## GaAlAsSb (P3m1), +2% biaxial strain in the (0001) plane, other dimensions held
PBEsol results
lowest optical phonon frequency at Γ (imaginary shown as negative): 49.44 cm⁻¹

## ordered Ge₀.₅Si₀.₅S₂ (I4̄, No. 82), under uniaxial strain of -1.5% in the [001] direction
PET-OMat-S (machine-learned potential) results
lowest optical phonon frequency at Γ (imaginary shown as negative): 95.26 cm⁻¹

## CO2 (P6322)
PBE results
lowest optical phonon frequency at Γ (imaginary shown as negative): -292.1 cm⁻¹
mean electronic dielectric constant ε∞: 3.076
n∞ (orientational average): 1.754
double refraction (ne − no): 0.065
experimental value: CO2 (solid, Pa-3): refractive index = 1.41 (at 589 nm)

## ordered AlP₀.₇₅As₀.₂₅ (R3m, No. 160)
PET-MAD-S 1.6 (machine-learned potential) results
lowest optical phonon frequency at Γ (imaginary shown as negative): 71.10 cm⁻¹
isotropic average of the lattice thermal conductivity tensor at 300 K: 59.78 W/mK
basal-plane (⊥ c) lattice thermal conductivity at T = 300 K: 72.18 W/mK
directionally averaged lattice thermal conductivity at 300 K without isotope scattering: 59.78 W/mK

## antifluorite sodium selenide, under uniaxial strain of -3% in the [001] direction
PBEsol results
lowest optical phonon frequency at Γ (imaginary shown as negative): 160.2 cm⁻¹
isotropic average of the lattice thermal conductivity tensor at 300 K: 4.626 W/mK
basal-plane (⊥ c) lattice thermal conductivity at T = 300 K: 4.675 W/mK
c-axis lattice thermal conductivity at 300 K: 4.527 W/mK
directionally averaged lattice thermal conductivity at 300 K without isotope scattering: 4.678 W/mK

## wurtzite magnesium selenide (P6₃mc, No. 186)
PBEsol results
lowest optical phonon frequency at Γ (imaginary shown as negative): 53.81 cm⁻¹
isotropic average of the lattice thermal conductivity tensor at 300 K: 16.50 W/mK
basal-plane (⊥ c) lattice thermal conductivity at T = 300 K: 15.31 W/mK
c-axis lattice thermal conductivity at 300 K: 18.88 W/mK
directionally averaged lattice thermal conductivity at 300 K without isotope scattering: 17.63 W/mK

## vacancy-ordered double perovskite cesium hexabromoplatinate (Fm3̄m, No. 225)
PBEsol results
lowest optical phonon frequency at Γ (imaginary shown as negative): 41.72 cm⁻¹
isotropic average of the lattice thermal conductivity tensor at 300 K: 0.320 W/mK
directionally averaged lattice thermal conductivity at 300 K without isotope scattering: 0.320 W/mK

## InBNAs (R3m, No. 160)
PET-OMat-S (machine-learned potential) results
lowest optical phonon frequency at Γ (imaginary shown as negative): 49.38 cm⁻¹

## ordered Ga₀.₅Al₀.₅Bi (P3m1, No. 156)
PET-OMAD-S (machine-learned potential) results
lowest optical phonon frequency at Γ (imaginary shown as negative): 27.36 cm⁻¹

## NiPtCu₂ (I4/mmm, No. 139)
MACE-MPA-0 (machine-learned potential) results
lowest optical phonon frequency at Γ (imaginary shown as negative): 130.5 cm⁻¹

## WMoCuAl₅ (P4/mmm, No. 123)
PET-OMat-S (machine-learned potential) results
lowest optical phonon frequency at Γ (imaginary shown as negative): 92.37 cm⁻¹

## cubic Laves phase HfNi₂
PET-OMat-S (machine-learned potential) results
lowest optical phonon frequency at Γ (imaginary shown as negative): 82.49 cm⁻¹

## hcp yttrium
r2SCAN results
lowest optical phonon frequency at Γ (imaginary shown as negative): 84.88 cm⁻¹
phonon contribution to the basal-plane electrical resistivity at 300 K: 90.29 micro-ohm cm
electron-phonon coupling constant λ: 0.717
electron mean free path at 300 K: 1.965 nm
experimental value: resistivity = 72 μΩ cm (α, hcp, in the basal plane, 298 K), electron–phonon coupling constant = 0.3 (α)

## InAl2As2Sb (I-4m2)
PBEsol results
lowest optical phonon frequency at Γ (imaginary shown as negative): 57.50 cm⁻¹

## Li2O (Fm-3m), +1.5% shear strain between [001] and [110]
PBE results
lowest optical phonon frequency at Γ (imaginary shown as negative): 419.2 cm⁻¹

## FeCoNi (I4mm, No. 107)
PBE results
lowest optical phonon frequency at Γ (imaginary shown as negative): 147.6 cm⁻¹

## fluorite-type cobalt disilicide (Fm3̄m, No. 225), uniaxial [001] strain of +1.5%, laterally clamped
PET-MAD-S 1.6 (machine-learned potential) results
lowest optical phonon frequency at Γ (imaginary shown as negative): 283.2 cm⁻¹

## HfZrGeSi (P4/mmm, No. 123)
PBEsol results
lowest optical phonon frequency at Γ (imaginary shown as negative): 85.99 cm⁻¹
phonon contribution to the basal-plane electrical resistivity at 300 K: 35.36 micro-ohm cm
e-ph resistivity at 300 K (I ∥ c): 35.72 micro-ohm cm
electron-phonon coupling constant λ: 0.224
electron mean free path at 300 K: 11.65 nm

## Ir₂Sb (Fm3̄m, No. 225)
PBE results
lowest optical phonon frequency at Γ (imaginary shown as negative): 146.8 cm⁻¹

## layered LiCoO2 (R-3m), +0.75% biaxial strain in the (0001) plane
PBEsol results
lowest optical phonon frequency at Γ (imaginary shown as negative): 240.5 cm⁻¹
isotropic average of the lattice thermal conductivity tensor at 300 K: 26.17 W/mK
basal-plane (⊥ c) lattice thermal conductivity at T = 300 K: 35.59 W/mK
c-axis lattice thermal conductivity at 300 K: 7.344 W/mK
directionally averaged lattice thermal conductivity at 300 K without isotope scattering: 26.64 W/mK
experimental value: unstrained LiCoO2 (R-3m): thermal conductivity = 4 W/(m K) (polycrystal, 280 K, steady-state)

## Ti2Mo2CN (I-4m2)
PBEsol results
lowest optical phonon frequency at Γ (imaginary shown as negative): 136.3 cm⁻¹
phonon contribution to the basal-plane electrical resistivity at 300 K: 77.28 micro-ohm cm
e-ph resistivity at 300 K (I ∥ c): 81.88 micro-ohm cm
electron-phonon coupling constant λ: 0.759
electron mean free path at 300 K: 1.726 nm

## AgInSn (R3m, No. 160)
PBEsol results
lowest optical phonon frequency at Γ (imaginary shown as negative): 41.68 cm⁻¹

## Li₂PtAl (F4̄3m, No. 216)
optB88-vdW results
lowest optical phonon frequency at Γ (imaginary shown as negative): 196.2 cm⁻¹

## ε-iron monosilicide (P2₁3, No. 198)
PBEsol results
lowest optical phonon frequency at Γ (imaginary shown as negative): 212.6 cm⁻¹
isotropic average of the lattice thermal conductivity tensor at 300 K: 23.46 W/mK
directionally averaged lattice thermal conductivity at 300 K without isotope scattering: 24.01 W/mK
experimental value: thermal conductivity = 10.1 W/(m K) (293 K)

## Li₂SrHfGe₂ (P6̄2m, No. 189)
PET-MAD-S 1.6+D3(BJ) (machine-learned potential) results
lowest optical phonon frequency at Γ (imaginary shown as negative): 80.35 cm⁻¹

## zinc-blende CdSe (F-43m), +1.6% biaxial strain in the (111) plane
PBEsol results
lowest optical phonon frequency at Γ (imaginary shown as negative): 162.2 cm⁻¹
isotropic average of the lattice thermal conductivity tensor at 300 K: 8.970 W/mK
basal-plane (⊥ c) lattice thermal conductivity at T = 300 K: 9.143 W/mK
c-axis lattice thermal conductivity at 300 K: 8.624 W/mK
directionally averaged lattice thermal conductivity at 300 K without isotope scattering: 9.253 W/mK
experimental value: unstrained CdSe (P63mc): thermal conductivity = 0.063 W/(cm K) (300 K); unstrained CdSe (hexagonal, P63mc): thermal conductivity = 6.9 W/(m K) (single crystal, along c); unstrained CdSe (hexagonal, point group 6mm, P63mc): thermal conductivity = 6.2 W/(m K) (single crystal, in the basal plane, 293 K)

## ScInGaN₃ (P3m1, No. 156)
SevenNet-0 (machine-learned potential) results
lowest optical phonon frequency at Γ (imaginary shown as negative): -46.00 cm⁻¹

## PtNiSi (F4̄3m, No. 216), 15 GPa
PBE results
lowest optical phonon frequency at Γ (imaginary shown as negative): 217.0 cm⁻¹

## zinc aluminate spinel
PBEsol results
lowest optical phonon frequency at Γ (imaginary shown as negative): 187.8 cm⁻¹
isotropic average of the lattice thermal conductivity tensor at 300 K: 28.35 W/mK
directionally averaged lattice thermal conductivity at 300 K without isotope scattering: 29.12 W/mK
experimental value: thermal conductivity = 27.3 W/(m K) (ceramic, 97.0% dense, xenon flash)

## TaRuRhAl (P4mm, No. 99)
PET-OMat-S (machine-learned potential) results
lowest optical phonon frequency at Γ (imaginary shown as negative): 117.7 cm⁻¹

## hexagonal zinc(II) sulfide, biaxially strained by +1% in the (0001) plane
PBEsol results
lowest optical phonon frequency at Γ (imaginary shown as negative): 69.21 cm⁻¹
isotropic average of the lattice thermal conductivity tensor at 300 K: 38.95 W/mK
basal-plane (⊥ c) lattice thermal conductivity at T = 300 K: 39.07 W/mK
c-axis lattice thermal conductivity at 300 K: 38.73 W/mK
directionally averaged lattice thermal conductivity at 300 K without isotope scattering: 43.87 W/mK
experimental value: unstrained ZnS (phase not stated): thermal conductivity = 0.27 W/(cm K) (300 K, pulse method); unstrained ZnS (wurtzite, P63mc): thermal conductivity = 27 W/(m K) (in the basal plane); unstrained ZnS (zincblende, F-43m): thermal conductivity = 26.4 W/(m K) (273 K, mineral)

## IrRhAl₂ (P3m1, No. 156)
PBEsol results
lowest optical phonon frequency at Γ (imaginary shown as negative): 65.18 cm⁻¹
phonon contribution to the basal-plane electrical resistivity at 300 K: 11.64 micro-ohm cm
e-ph resistivity at 300 K (I ∥ c): 39.24 micro-ohm cm
electron-phonon coupling constant λ: 0.435
electron mean free path at 300 K: 6.294 nm